formula & space group & functional & remark & result & expt. \\
\hline
Ge4Pt5Sr2 & Fmmm & r2SCAN meta-GGA & - & spectral width of the hyperbolic regime 0.00 eV; average interband ε₂ between 800 and 2500 nm 31 & - \\
BiPt16Zr & C2/m & HSEsol & - & V/N 15.4 Å3/atom & - \\
amorphous Si0.4La0.37Al0.23O1.7 & - & r2SCAN+rVV10 & a learned potential made the glass & density ρ 4.25 g/cc & - \\
Ta6CN2 & P-31m & BLYP & - & ΔEf -0.86 eV per atom & - \\
R-3m LiPb(11-20) on Fm-3m NaF(100), fit 2 & - & r2SCAN+rVV10 & - & minimum distance across the interface d_min 1.90 angstrom; interface dipole 2.23 eV & - \\
Cu2MnSnS4 & I-4 & PBEsol+SOC & not the ground state & magnetic moment 0.62 μ_B/atom & Cu2MnSnS4 (I-42m): saturation moment per atom 0.5875 μB (in a saturating field, 1.4 K, vibrating-sample magnetometry) \\
As2In5P3 & C2 & r2SCAN meta-GGA & - & V/N 26.8 Å3/atom & - \\
Mn4Sm2Sn4Y & Immm & HSE06 hybrid DFT & - & calculated bandgap energy 0.00 eV & - \\